Compound; Space group; Theory; Result; observed
rhombohedral BiFeO3; R3c; r²SCAN; incompressibility 111 GPa; bulk modulus = 100 GPa (powder, synchrotron XRD in a diamond anvil cell at room temperature)
titanium orthosilicate (TiSiO4); I-4; PBEsol; calculated electronic band gap 4.10 eV; -
TmZrSb; I4/mmm; r²SCAN; "σ_abs/V for a small spherical nanoparticle in water at λ = 400–700 nm 16 μm²/μm³; σ_abs/V for a small spherical nanoparticle in water at λ = 700–1350 nm 8.1 μm²/μm³"; -
Rb3PbMn2Br9; P-3m1; r2SCAN+U+rVV10; max. atomic-sphere spin moment m_s 4.51 μ_B; -